Calculated properties

Crystal; Space group; Theory; Remark; Enthalpy of formation [eV atom⁻¹]; experimental value
orthorhombic Fr₂LiAlP₂; Ibam, orthorhombic; r2SCAN+rVV10; -; -0.74; -
Ag2InAlSe4; I-4; WC; -; -0.46; -
trigonal RbKRuF₆; P312, trigonal; DFT-r2SCAN; -; -2.55; -
rhombohedral PbMnF₆; R-3m, rhombohedral; vdW-DF-C09; doubtful: it includes the strain energy of another functional's geometry; -2.57; -
cubic Cs₂CdSnI₆; Fm-3m, cubic; r2SCAN+rVV10; -; -1.08; -
A15 niobium-germanium; Pm-3n, cubic; DFT-r2SCAN; -; -0.34; -
rhombohedral FeCmO₃; R3c, rhombohedral; r2SCAN+U; -; -2.69; -
trigonal BaYOsO₆; P312, trigonal; DFT-r2SCAN; -; -2.32; -
triclinic C₁₀H₁₃BrO₄S; P-1, triclinic; r2SCAN+rVV10; -; -0.30; -
Co3Sb4O6F6; R3; r2SCAN+U+rVV10; -; -1.90; -
V2AlC MAX phase; P63/mmc; BEEF-vdW; -; -0.54; formation enthalpy -188 kJ/mol, or -0.488 eV per atom (at 298 K, from a reaction's equilibrium temperature)
MgSF; C2/m; RPA@r2SCAN; -; -2.36; -